| formula | space group | method | V/N [Å³ per atom] | lab value |
|---|---|---|---|---|
| chalcopyrite MgGeP2 | - | PET-OMAD-S+D3(BJ) (machine-learned potential) | 21 | - |
| PtHf2Se4S2 | #156 | r2SCAN+D4 | 24 | - |
| CuI | #164 | r2SCAN+rVV10 | 26 | CuI (F-43m): volume = 27.74 Å³/atom (diffraction) |
| Fe2CoRh | #225 | GGA-PBE | 13 | - |
| Cu2MnF6 | #14 | r2SCAN+U | 12 | - |
| Li2FePdO4 | P2/m | r²SCAN | 10 | - |
| Cs2BeTiO4 | #62 | r²SCAN | 18 | - |
| HgO | #194 | r2SCAN+rVV10 | 14 | HgO (Imm2): volume = 16.13 Å³/atom (diffraction) |
| NaZnAs | #129 | DFT-LDA | 19 | - |
| MgZnSe2 | #166 | PW91 | 20 | - |
| T′-phase Nd2CuO4 | - | r²SCAN | 14 | volume = 13.53 Å³/atom (diffraction) |
| NaAlSe2 | #122 | GGA-PBEsol | 26 | NaAlSe2 (C2/c): volume = 24.88 Å³/atom (diffraction) |
| KGaF4 | Cmcm | r²SCAN | 15 | KGaF4 (Pnma): volume = 14.56 Å³/atom (diffraction) |
| LaI2 | #225 | rSCAN | 40 | LaI2 (I4/mmm): volume = 35.81 Å³/atom (diffraction) |
| TaSi | #63 | r²SCAN | 15 | - |
| cubic BaCl2 | Fm-3m | PET-OMAD-S (machine-learned potential) | 32 | volume = 32.95 Å³/atom (diffraction) |
| LiAgB2O4 | P21 | r2SCAN+rVV10 | 11 | - |
| Zr2CP | #164 | DFT-LDA | 15 | - |
| IrTeI | Pnma | r2SCAN+rVV10 | 29 | - |
| La2ZnSb4 | #115 | GGA-PBE | 29 | - |
| RbBeP | #129 | r2SCAN+rVV10 | 21 | - |
| LiBO2 | P21/c | r2SCAN+rVV10 | 9 | volume = 9.26 Å³/atom (diffraction) |
| MgZn2Te3 | #119 | GGA-PBE | 31 | - |
| LiAgS | #138 | r²SCAN | 19 | - |